Simulation summary

Compound; Space group; Case; measured; Method; Remark; Result
Cr2Ir9Ni; P4/mmm; neutral Ir vacancy (site 1 of 4), 48-atom cell; -; DFT-r2SCAN; doubtful; "density of electronic states g(E) within roughly 0.4 eV on either side of the Fermi level 0.848 states/eV per atom; spin polarisation of the electronic states near the Fermi level 18.72 %; total spin moment ms of the cell 6.035 μB; largest local magnetic moment (spin contribution) 2.454 μB"
η-Hf3N2; -; -; -; r²SCAN+rVV10; -; "work of adhesion to Mg(0001) (r2SCAN+rVV10) 1.75 J/m2; interface energy with Mg(0001) (r2SCAN+rVV10) 1.03 J/m2; adhesion-to-cohesion ratio for contact with magnesium (0001) at the r²SCAN-rVV10 level 1.235"
Mg6Cu6Zn; P6/mmm, No. 191; -; -; DFT-r2SCAN; -; "plasma frequency 6.38 eV; Fermi-surface rms average of vF 8.97 ×10⁵ m/s; product of resistivity and mean free path 11.3 ×10⁻¹⁶ Ω m²; lowest free-carrier plasma energy 6.14 eV; max. plasma freq. 6.84 eV; ρλ product along the best axis 10.6 ×10⁻¹⁶ Ω m²"
FeSiO3; C2/c; -; FeSiO3 (Pbca): volume 10.94 Å³/atom (297 K, diffraction); r²SCAN+U; -; mean atomic volume 11.2 Å³/atom